First-principles data

Compound, Space group, Case, Theory, Remark, Result, measured
K₂Ni₂Mo₃O₁₂, P2₁/c, -, HSE06 hybrid DFT, -, calculated energy gap 4.34 eV, -
Y2Ga2Te, R-3m, -, r2SCAN meta-GGA, -, elastic constant C11 152 GPa; elastic constant C12 33.8 GPa; elastic constant C13 39.7 GPa; elastic constant C33 111 GPa; elastic constant C44 56.1 GPa; elastic constant C14 -19.0 GPa, -
LaCe₅N₆, C2/m, -, r2SCAN meta-GGA, -, elastic constant C11 224 GPa; elastic constant C12 70.3 GPa; elastic constant C13 72.5 GPa; elastic constant C22 223 GPa; elastic constant C23 71.8 GPa; elastic constant C33 224 GPa, -
copper chromium disulfide (CuCrS₂), R3m, -, r2SCAN meta-GGA, -, AFM–PM transition temperature TN 56 K; magnetic transition temperature from mean-field theory (MFT) 109 K; Curie-Weiss temperature θCW 85 K; magnon bandwidth 32 meV; highest magnon speed 1.9 km s⁻¹; lowest spin-wave speed c_min 0.86 km s⁻¹, "Néel temperature 39 K, Curie-Weiss temperature -118.5 K (for Cr, from the magnetic susceptibility, on a powder)"
Li₂CaNpF₈, C2, -, r2SCAN+U, -, hull distance 0.0 meV/atom; density ρ 4.97 g cm⁻³, -
YCoGe, Pnma, "(101) surface, ending in YGe over Y", r2SCAN meta-GGA, -, mean in-plane tensile surface stress 1.5 N/m, -
C₁₀H₆N₂O₄, P1̄, "N monovacancy (V_{N}), site multiplicity 2, Wyckoff letter i, coordinates 0.42, 0.03, 0.19", r2SCAN+rVV10 with HSE06 band edges, -, "zero-phonon transition energy for hole capture by the q = -1 defect 2.35 eV; relaxation energy E_rel (hole capture, initial charge -1) 0.39 eV; mean phonon energy of the q → q + 1 hole-capture transition with q = -1 98 meV; classical energy barrier for hole capture by multiphonon emission at charge -1 2.46 eV; luminescence peak if a centre of charge -1 captures a hole radiatively 1.96 eV; luminescence band width at 300 K for capture of a hole by the defect with charge -1 0.47 eV", -
La₅Ge₃(101̄0) slab, P6₃/mcm, "Ge-terminated, with La beneath", r2SCAN meta-GGA, -, γ_surf 0.96 J m⁻², -
Cs₂PaF₇, C2/c, electron transport, HSE06+SOC, "The electrons are so heavy that they may hop rather than move in bands, which the calculation assumes", peak thermoelectric power factor per relaxation time at 300 K 0.45 ×10¹⁰ W/(m K² s); peak thermoelectric power factor per relaxation time at 600 K 0.60 ×10¹⁰ W/(m K² s); peak thermoelectric power factor per relaxation time at 900 K 0.58 ×10¹⁰ W/(m K² s), -
Ba3Au2Al3, Cmcm, -, r2SCAN meta-GGA, -, calculated E_gap with SO coupling 0.00 eV, -
CuScS₂, C2/m, -, r2SCAN+SOC, -, magnitude of the valence-band spin splitting 0.00 meV; spin-splitting parameter α of the valence band 0.00 eV Å; spin splitting of the conduction band 0.00 meV; spin-splitting coefficient αCB 0.00 eV Å, -
Li₂BaSiSSe₃, Cm, "Br dopant on a Se site (Br_{Se}) (site 1 of 2), 1 of 12 replaced", HSE06 hybrid DFT, -, calculated widest band gap in the vicinity of the Fermi level 1.595 eV; calculated ε(lowest unoccupied) − ε(highest occupied) 1.180 eV; total magnetic moment per cell 1 μB; highest spin moment of any atom 0.263 μB, -
La₂Mg₄IrPt, Amm2, -, r2SCAN meta-GGA, -, n(Pt 5d) per atom summed over filled states 9.2; Pt 5d-band center vs. EF (occupied states) -3.49 eV, -
Au2RuO3, C2/m, -, r2SCAN meta-GGA, -, calculated energy gap 0.00 eV, -
Sr₂PdAu₄Ga₃, P4̄m2, -, r2SCAN meta-GGA, -, DOS(EF) (with SOC) 0.39 per eV per atom, -
cobalt chromate (CoCrO₄), I4₁md, -, r2SCAN+U, -, magnetic moment at the Co site -0.21 μB; magnetic moment at the Cr site 1.68 μB, -
Mg₆Ge₂Si, Immm, p-type conduction, HSE06+SOC, -, thermopower at 900 K for a doping level of 1e+18 cm⁻³ -6 μV K⁻¹; thermopower at 900 K for a doping level of 1e+19 cm⁻³ 267 μV K⁻¹; thermopower at 900 K for a doping level of 1e+20 cm⁻³ 284 μV K⁻¹; thermopower at 900 K for a doping level of 1e+21 cm⁻³ 118 μV K⁻¹, -
Ca₂Zn₂In, Cmmm, -, r2SCAN meta-GGA, -, n(Zn 3d) per atom summed over filled states 10; Zn 3d-band center vs. EF (occupied states) -7.42 eV; n(In 5s) per atom summed over filled states 1.6; In 5s-band center vs. EF (occupied states) -5.29 eV; n(In 5p) per atom summed over filled states 3.2; In 5p-band center vs. EF (occupied states) -1.60 eV, -
C₆H₁₁N₉O₁₀, P2₁, "C 1s core level, reference: graphite, in space group 194", r2SCAN meta-GGA, -, binding energy below the valence band edge 285.30 eV; core-level binding energy shift 0.90 eV; initial-state shift -0.70 eV; relaxation contribution to the binding energy shift 1.60 eV, -
monoclinic wolframite scandium niobate, -, W dopant on a Nb site (W_{Nb}), HSE06 hybrid DFT, -, luminescence band width at 300 K for capture of a hole by the defect with charge 0 0.72 eV, -
Mn₂VSbO₆, P2₁/c, -, r2SCAN+U, -, average vibrational frequency of the manganese atoms 182 cm-1; average vibrational frequency of the vanadium atoms 290 cm-1; average vibrational frequency of the antimony atoms 242 cm-1; average vibrational frequency of the oxygen atoms 432 cm-1, -
Cs2Te2, Pbam, -, HSEsol, -, cell volume per atom 43.1 Å³ per atom, -
indium (In), R3̄m, -, r2SCAN meta-GGA, -, "ħω_p (intraband, unscreened) 9.81 eV; lowest unscreened intraband plasma energy over electric-field directions 9.13 eV; lowest plasmon energy ħω_pl 11.03 eV; interband transition threshold 0.52 eV; plasmonic quality factor −ε1/ε2 at 633 nm 0.67; solar absorptance at zero transmittance 16 %", In (I4/mmm): plasma energy 10.9 eV (unrestricted Drude plus two-Lorentz fit)
Ca₆Se₅, C2/m, -, r2SCAN+rVV10, -, electron count per formula unit in the interstitial region 0.91, -